Calculated properties

cubic Gd1 H6 Na1 Rb2 in Fm-3m was studied in an estimate of Ce³⁺'s light (PBEsol ΔSCF and a learned potential's force constants) (remark: in a strongly distorted host), where its estimated Stokes shift of Ce³⁺ equals 0.40 eV and its estimated width of each of Ce³⁺'s two emission bands at 300 K equals 373 meV.
Within an estimate of Ce³⁺'s light (PBEsol ΔSCF and a learned potential's force constants), tetragonal lanthanum oxybromide in I4/mmm is found to have an estimated Stokes shift of Ce³⁺ of 0.15 eV and an estimated width of each of Ce³⁺'s two emission bands at 300 K of 156 meV.
Within an estimate of Ce³⁺'s light (r2SCAN+U ΔSCF and a learned potential's force constants), orthorhombic calcium silicon nitride in P212121 is found to have an estimated Stokes shift of Ce³⁺ of 0.26 eV and an estimated width of each of Ce³⁺'s two emission bands at 300 K of 209 meV.
Within an estimate of Ce³⁺'s light (r2SCAN+U ΔSCF and a learned potential's force constants), tetragonal Al4 Ca1 Gd2 O12 Si1 in I41/acd is found to have an estimated Stokes shift of Ce³⁺ of 0.29 eV and an estimated width of each of Ce³⁺'s two emission bands at 300 K of 233 meV.